When orthorhombic FeNbO4 (#30) is calculated with MVS (remark: not the ground state), the largest local spin magnetic moment μ_spin is 4.170 μ_B. When the (001) face of tetragonal PaCl4 (#141) (11.2 Å film) is calculated with TASK, the largest local spin magnetic moment μ_spin is 1.150 μ_B. We ran r2SCAN on rhombohedral CsCeS2 (#166) and found that its largest local spin magnetic moment μ_spin is 0.918 μ_B. When monoclinic AgFeI4 (#5) is calculated with HSE06, the largest local spin magnetic moment μ_spin is 3.805 μ_B. We ran HISS on monoclinic MgVF6 (#12) and found that its largest local spin magnetic moment μ_spin is 0.833 μ_B. When neutral antisite gallium on the phosphorus sublattice (site 3 of 6) in monoclinic In2Ga2P3As (#6) (32-atom cell) is calculated with PBEsol, the largest local spin magnetic moment μ_spin is 0.011 μ_B. We ran HSE06 on Mn3Si2Te6 (P-31c) (at 6 GPa) (remark: not the ground state) and found that its largest local spin magnetic moment μ_spin is 4.050 μ_B. Experimentally, Mn3Si2Te6 (P-31c) at ambient pressure has an ordered moment of 4.2 μB (single crystal, for Mn, 4 K, single-crystal neutron diffraction). When orthorhombic LuVPO (#51) (+2% biaxial strain in the (100) plane, other dimensions held) is calculated with HSE06, the largest local spin magnetic moment μ_spin is 2.188 μ_B, the E(ε) − E(0) is 11.34 meV atom⁻¹ and the mean in-plane stress (negative in compression) is 5.014 GPa. When tetragonal O (#136) is calculated with LDA, the largest local spin magnetic moment μ_spin is 0.554 μ_B. We ran LDA on a 2D sheet of AgP2VS6 (remark: not the ground state) and found that its largest local spin magnetic moment μ_spin is 1.766 μ_B. When orthorhombic Sc6IrCo5 (#65) (+4.5% uniaxial strain along [001]) is calculated with MS-PBEl (remark: doubtful), the largest local spin magnetic moment μ_spin is 1.007 μ_B. When monoclinic LiLa2RuO6 (#12) (-3.6% biaxial strain in the (001) plane) is calculated with optB88-vdW, the largest local spin magnetic moment μ_spin is 1.866 μ_B. When unstrained LiLa2RuO6 (P21/c) is measured, the ordered moment is 2.2 μB (powder, for Ru, neutron diffraction). When monoclinic MgVI4 (#10) is calculated with LDA, the largest local spin magnetic moment μ_spin is 2.492 μ_B. When tetragonal Cs3MnO4 (#121) is calculated with mTASK, the largest local spin magnetic moment μ_spin is 1.999 μ_B. When the (101) face of tetragonal PrZnSbO (#129) (3.7 Å film) is calculated with PBEsol, the largest local spin magnetic moment μ_spin is 1.913 μ_B. We ran HSE06 on hexagonal VTe2 (#186) (at 2 GPa) (remark: doubtful) and found that its largest local spin magnetic moment μ_spin is 1.807 μ_B. When monoclinic Ba2MnB2O6 (#12) (spins alternating (110) planes) is calculated with r²SCAN+SOC, the largest local spin magnetic moment μ_spin is 4.550 μ_B, the largest orbital moment magnitude on any atom is 0.000 μ_B and the energy difference ΔE with respect to the ferromagnetically initialised state is -8.18 meV per Mn atom. We ran PBEsol on triclinic C10H8Cl2CuI2N2 (#2) and found that its largest local spin magnetic moment μ_spin is 0.535 μ_B. When monoclinic Rb2CaMn2Te4 (#12) (on the lattice of Cs2CaMn2Te4) is calculated with r2SCAN, the largest local spin magnetic moment μ_spin is 4.323 μ_B. When the (11-20) face of rhombohedral CuCrS2 (#160) (6.9 Å film) is calculated with PBEsol, the largest local spin magnetic moment μ_spin is 2.897 μ_B. When CrPt2In (P4/mmm) (+2.4% biaxial strain in the (001) plane, other dimensions held) is calculated with r2SCAN, the largest local spin magnetic moment μ_spin is 3.857 μ_B, the E(ε) − E(0) is 19.39 meV atom⁻¹ and the mean in-plane stress (negative in compression) is 7.401 GPa. We ran LDA on tetragonal Cs2MoF5 (#123) (+1.5% biaxial strain in the (001) plane) (remark: not the ground state) and found that its largest local spin magnetic moment μ_spin is 2.523 μ_B. We ran r2SCAN on tetragonal CsRb2OsO4 (#119) and found that its largest local spin magnetic moment μ_spin is 0.467 μ_B. We ran HSE06 on CrBrI2 (Amm2) (remark: not the ground state) and found that its largest local spin magnetic moment μ_spin is 3.144 μ_B. We ran HSEsol on the (11-20) face of trigonal Li2UN2 (#164) (3.4 Å film) and found that its largest local spin magnetic moment μ_spin is 1.670 μ_B. We ran rSCAN on tetragonal Tl2MnSiTe4 (#121) and found that its largest local spin magnetic moment μ_spin is 4.274 μ_B. When monoclinic MgVO2 (#12) (+2% uniaxial strain along [100]) is calculated with MGGAC, the largest local spin magnetic moment μ_spin is 2.553 μ_B. When rhombohedral MnAlBSnO6 (#146) is calculated with LDA, the largest local spin magnetic moment μ_spin is 4.354 μ_B. When Ba3HfMn2O9 (P3m1) is calculated with PBEsol+U, the largest local spin magnetic moment μ_spin is 2.983 μ_B. We ran LDA on a neutral Zr vacancy in CaHe2ZrF6 (Fm-3m) (40-atom cell) (remark: doubtful: the cell's symmetry or starting geometry may have kept it from a lower structure) and found that its largest local spin magnetic moment μ_spin is 0.583 μ_B. We ran HSE06 on trigonal Eu2O2Se (#164) (+1.5% uniaxial strain along [11-20]) and found that its largest local spin magnetic moment μ_spin is 5.914 μ_B. When the (100) face of monoclinic KGdPdO3 (#12) (18.8 Å film) is calculated with HSE06, the largest local spin magnetic moment μ_spin is 6.927 μ_B.